[hybrid DFT (HSE06)] monoclinic SrCaInTaO6 [Pc, No. 7]: calculated band gap = 5.72 eV
[hybrid DFT (HSE06)] Mg2Mn2Ta2O9 [P-3c1]: calculated band gap = 4.31 eV
[optB88-vdW] YPt2NiB [P4/mmm]: calculated band gap = 0.00 eV
[WC] orthorhombic MoPd [Pmma, No. 51], biaxially strained by +4.5% in the (100) plane: calculated band gap = 0.00 eV
[hybrid DFT (HSE06)] Pt2Si [I4/mmm], +2.4% biaxial strain in the (100) plane, other dimensions held: calculated band gap = 0.00 eV
[evGW0] anosovite-type Ta3N5, geometry: r2SCAN: calculated band gap = 2.25 eV
[hybrid DFT (HSE06)] CsCu2BrCl2 [P21/m]: calculated band gap = 3.42 eV
[hybrid DFT (HSE06)] TlSr2AcS4 [P2/m]: calculated band gap = 1.54 eV
[DFT (r2SCAN)] orthorhombic RbCu2VS4 [Ama2, No. 40]: calculated band gap = 1.28 eV; vs experimental value: band gap 1.45 eV (optical measurement)
[GFN1-xTB (tight binding)] trigonal ordered Sn0.125Ge0.25Si0.625 [P3m1, No. 156]: calculated band gap = 0.00 eV
[hybrid DFT (HSE06)] monoclinic Al2Te3 [Cc, No. 9]: calculated band gap = 2.08 eV; vs experimental value: Al2Te3 (phase not stated): band gap 2.5 eV
[RS-DDH] orthorhombic ordered Mg0.25Zn0.75O [Cmmm, No. 65], -3.6% strain along [100], no Poisson relaxation: calculated band gap = 3.74 eV; vs experimental value: Mg0.25Zn0.75O (alloy, P63mc): band gap 3.83 eV (film, optical absorption)
[hybrid DFT (HSE06)] Rb4TlBr5 [I4/m]: calculated band gap = 4.64 eV
[hybrid DFT (HSE06)] orthorhombic Ca2BiVO6 [Cmc2_1, No. 36]: calculated band gap = 4.20 eV
[DFT (r2SCAN)] hexagonal TiRh3 [P6_3/mmc, No. 194]: calculated band gap = 0.00 eV; vs experimental value: TiRh3 (Pm-3m): band gap 0 eV (a metal, no gap)
[hybrid DFT (HSE06)] Lu2TiO5 [Ama2]: calculated band gap = 4.90 eV
[hybrid DFT (HSE06)] tetragonal LaSbS [P4/nmm, No. 129]: calculated band gap = 0.00 eV
[hybrid DFT (HSE06)] 3R-WS2 [R3m, No. 160]: calculated band gap = 1.60 eV; vs experimental value: optical gap 2.07 eV (3R)
[PBEsol+DMFT] tetragonal Mg5RhZn [P4/mmm, No. 123]: calculated band gap = 0.00 eV
[CAM-B3LYP] tetragonal Ga2TeSe4 [I4/m, No. 87], uniaxial [001] strain of -1%: calculated band gap = 4.84 eV
[HSE12] orthorhombic InGaAsSb [P222_1, No. 17]: calculated band gap = 0.47 eV
[hybrid DFT (HSE06)] monoclinic UOI3 [C2/m, No. 12]: calculated band gap = 1.38 eV
[PBEsol+DMFT] tetragonal MnAu3 [I4/mmm, No. 139], (1 0 0) face, 6.0 Å slab: calculated band gap = 0.00 eV
[HSE12+SOC] orthorhombic BaIrS2 [Cmcm, No. 63]: calculated band gap = 0.00 eV
[hybrid DFT (HSE06)] tetragonal NbMo5 [P4/mmm, No. 123]: calculated band gap = 0.00 eV
[hybrid DFT (HSE06)] cubic LuMn4Cu3O12 [Im-3, No. 204] (remark: doubtful): calculated band gap = 0.00 eV
[r2SCAN+rVV10] trigonal Cu2CdS2 [P-3m1, No. 164]: calculated band gap = 0.26 eV
[HISS] orthorhombic BaMgCdGe2 [F222, No. 22]: calculated band gap = 0.00 eV
[hybrid DFT (HSE06)] trigonal TiSe2 [P-3c1, No. 165]: calculated band gap = 0.22 eV; vs experimental value: TiSe2 (P-3c1): band gap 0.11 eV (film, 2 layers, 10 K, ARPES)
[hybrid DFT (HSE06)] rhombohedral NaAc2WO6 [R-3, No. 148]: calculated band gap = 1.65 eV
[DFT (r2SCAN)] hexagonal InTiS2 [P6_3/mmc, No. 194]: calculated band gap = 0.00 eV
[r2SCAN0] orthorhombic Ba3P3O10Cl [Pca2_1, No. 29]: calculated band gap = 8.18 eV